Formula; Space group; Case; Functional; Result; measured
LaF3; P-3c1; Cl substituting for F (next to 6 F and 3 La), 1 in 54; HSE06; "lattice constant a 7.256 Å; c-axis lattice parameter 7.334 Å; average bond length at the dopant site (9 nearest neighbors) 2.894 Å; relative change in mean atomic volume 1.290 %"; -
Ce2CuO4; I4/mmm; -; PBEsol; "lattice constant a 3.919 Å; c-axis lattice parameter 11.77 Å; theoretical density 7.495 g/cc; nearest-neighbor distance averaged over all atoms 2.170 Å"; -
SnGeS3; P21/c; -; LAK; "lattice constant a 7.478 Å; b-axis lattice constant 11.129 Å; c-axis lattice parameter 6.937 Å; beta 107.30 deg"; b = 10.22, c = 6.873 Å (on the paper's own axes)
ordered AgSbSe0.5S2.5; Cm; at 1.5 GPa; r2SCAN; "lattice constant a 14.24 Å; b-axis lattice constant 3.784 Å; c-axis lattice parameter 9.482 Å; theoretical density 4.842 g/cc; nearest-neighbor distance averaged over all atoms 2.481 Å; smallest first-neighbour distance of silver 2.540 Å"; -